At the r²SCAN level, Nb2Ru5Si3 (R-3m) shows a formation energy of -0.5 eV/atom. At the GGA-PBEsol level, Ni2GaAs (Pmmn) shows a formation energy of -0.3 eV/atom. According to r²SCAN, Zn2HfO4 (C2/m) has a field gradient Vzz (Zn) of 6.47 ×10²¹ V/m², a field gradient's asymmetry (Zn) of 0.83, a quadrupole coupling size (Zn) of 19.1 MHz, a highest NQR line (Zn) of 5.20 MHz, a field gradient Vzz (Hf) of 18.9 ×10²¹ V/m² and a field gradient's asymmetry (Hf) of 0.38. At the r2SCAN+rVV10 with HSE06 band edges level, I replacing Te (ITe) in Cs2Te2 (Pbam) (at the defect's most favorable μ limit) shows a formation energy with Fermi level at valence band top (charge +1) of 0.37 eV, a formation energy with Fermi level at valence band top (charge 0) of 0.95 eV and a formation energy with Fermi level at valence band top (charge -1) of 1.85 eV. At the r2SCAN + SOC level, holes in Na3Ca2TaO6 (Fddd) shows a highest power factor over relaxation time (300 K) of 14 ×10¹⁰ W/(m K² s) and a highest power factor over relaxation time (600 K) of 17 ×10¹⁰ W/(m K² s). According to r2SCAN+U, Ba2TbWO6 (C2/m) has a volume of 15 Å³/atom. At the HSE level, S replacing N adjacent to a vacancy on the N sublattice (SN–VN) in wurtzite GaN (P63mc) (remark: S_N–v_N(+4) may not be converged; at or just beyond a band edge in HSE06) shows a transition level above valence band (+4/+2) of -0.08 eV and a transition level below conduction band (+4/+2) of 3.28 eV. According to HSE, CeY2S3 (Immm) has a calculated band gap of 0.0 eV. According to r2SCAN+rVV10 with HSE06 band edges, interstitial S in KBiS2 (R-3m) (in the growth that favours it most) (remark: further charges may be stable) has a formation energy with Fermi level at valence band top (charge +4) of -0.66 eV, a formation energy with Fermi level at valence band top (charge +3) of -0.42 eV, a formation energy with Fermi level at valence band top (charge +2) of -0.12 eV, a formation energy with Fermi level at valence band top (charge +1) of 0.68 eV, a formation energy with Fermi level at valence band top (charge 0) of 1.42 eV and a formation energy with Fermi level at valence band top (charge -2) of 5.94 eV. At the PET-OMAD-S (machine-learned potential) level, chalcopyrite CuInS2 shows a bulk modulus of 73 GPa. Experimentally, it has a bulk modulus of 75 GPa. According to GGA-PBEsol, Ag2HgPbS2Te2 (C2) (uniaxially strained by +1% along [010]) has a volume of 29 Å³/atom. At the r²SCAN level, Nd2(HPO3)3·H2O (P21/c) shows an electron effective mass of 8.40 m_e.